DFT results

Y2Hf3Si4 [P21/c] was studied in DFT (r2SCAN), where its mean Bader charge (Y) equals 1.57 e, its mean Bader charge (Hf) equals 1.24 e and its mean Bader charge (Si) equals -1.72 e.

MoRe2N [P-6m2] was studied in DFT (r2SCAN), where its net moment equals 0.0 μB/atom.

NaIn<sub>2</sub>I<sub>3</sub> [Immm] was studied in hybrid DFT (HSE06), where its volume equals 41 Å³/atom.

Ba6Ag5Sn [Immm] was studied in DFT (r2SCAN), where its resistivity times mean free path along worst axis equals 32.9 ×10⁻¹⁶ Ω m².

KAg<sub>3</sub>Mn(CN)<sub>6</sub> [P312] was studied in DFT (r2SCAN), where its energy above hull equals 298 meV/atom, its cohesive energy equals 4.99 eV/atom and its density equals 2.93 g/cm³.

ZrGe<sub>2</sub>O<sub>6</sub> [P-31m] was studied in DFT (PBEsol), where its static permittivity equals 22.

ZrNiCuAl [P-3m1] was studied in PET-OMat-S (machine-learned potential), where its bulk modulus equals 133 GPa.

B<sub>i</sub> in lanthanum-oxygen glass (40 at.% La and 60 at.% O) (site-averaged) was studied in hybrid DFT (HSE06) (remark: this method failed its lab check; a learned potential made the glass; only 1 of 4 sites gave a value), where its effective correlation energy U (charge +2) equals -0.59 eV.

A F<sub>i</sub>-P<sub>N</sub> pair in wurtzite GaN was studied in hybrid DFT (HSE06) (remark: F_i can rearrange into a lower defect), where its binding energy (positive if they attract) (P_N(+1) + F_i(+1) + h⁺ → P_N–F_i(+3)) equals 3.28 eV, its binding energy (positive if they attract) (P_N(0) + F_i(+1) → P_N–F_i(+1)) equals 1.54 eV and its binding energy (positive if they attract) (P_N(0) + F_i(-1) → P_N–F_i(-1)) equals 0.00 eV.

Within DFT (r2SCAN), Rb2Ag(BF4)F2 [P1] is found to have an electron density of states mass of 0.75 m_e, an effective density of conduction states at 300 K of 1.6e+19 per cm³, a distance to the next conduction band of 3.58 eV, a hole mass of 17 m_e, a hole density of states mass of 20 m_e and an effective density of valence states at 300 K of 2.3e+21 per cm³.

FePdP [P4/nmm] was studied in LAK (remark: doubtful: it includes the strain energy of another functional's geometry), where its energy of formation equals -0.2 eV/atom.

LaIrGeSi [Cmcm] was studied in DFT (r2SCAN), where its states at Fermi level with spin-orbit coupling equals 0.48 per eV per atom.

NiSe2 [P-3m1] was studied in r2SCAN+rVV10, where its volume equals 18 Å³/atom. As measured, NiSe2 (Pa-3) has a volume of 17.65 Å³/atom (diffraction).

Within r2SCAN shifted to the HSE06 gap, AgPb<sub>2</sub>PuO<sub>6</sub> [R3] is found to have a theoretical onset above band gap of 0.02 eV, an onset of direct absorption at 10 per μm of 2.46 eV, a direct absorption at 589 nm of 0.00 per μm and an efficiency of an ideal solar cell 0.5 μm thick by direct absorption of 15.4 %.

Within HSE06 + spin-orbit coupling, holes in Ga<sub>2</sub>AlN<sub>3</sub> [Imm2] is found to have a Seebeck coefficient at 900 K (doping 1e+18 per cm³) of 792 μV/K, a Seebeck coefficient at 900 K (doping 1e+19 per cm³) of 593 μV/K, a Seebeck coefficient at 900 K (doping 1e+20 per cm³) of 396 μV/K and a Seebeck coefficient at 900 K (doping 1e+21 per cm³) of 207 μV/K.

Rb<sub>2</sub>NaZnF<sub>6</sub> [Fm-3m] was studied in DFT (r2SCAN), where its magnetisation equals 0.078 T and its spin polarisation at Fermi level equals -100 %.